Calculated properties

1. Al2AsSb [P-4m2], at 1 GPa: GGA-PBEsol lattice constant a 4.168 Å, length of lattice vector c 5.895 Å, density 4.065 g/cc, mean nearest-neighbor separation 2.521 Å, shortest Al–neighbor distance in the first coordination shell 2.488 Å, longest Al–neighbour distance in the first coordination sphere 2.621 Å
2. YPd3Si2 [Imma]: r²SCAN atomic volume 16.6 A^3/atom
3. YB6 [Pm-3m], neutral Y interstitial, 28-atom cell, Y-rich: GGA-PBEsol (remark: doubtful: it includes the strain energy of another functional's geometry) formation energy 3.66 eV
4. rhombohedral NaNCO [R3m], +2.4% biaxial (0001) strain at constant perpendicular cell length: GGA-PBEsol elastic strain energy 1.774 meV atom⁻¹, average in-plane stress (tensile positive) 1.019 GPa
5. orthorhombic Sr2Si (distrontium silicide) [Pnma]: GGA-PBEsol atomic volume 32.0 A^3/atom [experimental value: volume 33.35 Å³/atom (diffraction)]
6. rock-salt potassium fluoride: GGA-PBEsol lattice constant a 5.292 Å, density 2.603 g/cc, mean nearest-neighbor separation 2.646 Å, shortest K–neighbor distance in the first coordination shell 2.646 Å, longest K–neighbour distance in the first coordination sphere 2.646 Å [experimental value: a = 5.35 Å (single crystal), density 2.48 g/cm³ (NaCl type, 293 K)]
7. orthorhombic NiBaSi [Pnma], (102) surface plane, without spin polarization: r²SCAN surface formation energy 0.75 J m⁻²
8. RbNb3O8 [Cmcm]: r2SCAN+rVV10 density 4.41 g/cc, E_hull (compound itself excluded from the hull) 3 meV atom⁻¹, cohesive energy of the solid 6.54 eV per atom
9. hexagonal GaAuLa [P6_3/mmc], without spin polarization: r²SCAN density 9.52 g/cc, cohesive energy of the solid 4.28 eV per atom, electronic density of states at the Fermi level N(EF) 0.395 per eV per atom
10. SnGe4C [I-4m2]: r²SCAN computed band gap 0.00 eV
11. cubic BeSO4 (beryllium sulphate) [I-43d]: r²SCAN density 2.38 g/cc, E_hull (compound itself excluded from the hull) 28 meV atom⁻¹, cohesive energy of the solid 4.97 eV per atom [experimental value: BeSO4 (tetragonal, I-4): density 2.443 g/cm³ (298 K)]
12. NaVP2S6 [P2/c]: r²SCAN maximum magnetic moment on an individual atom 1.64 μB, volume magnetization μ0M 0.00 T, magnetic energy difference ΔE = E_other − EFM (lowest-energy other order) -64 meV per magnetic atom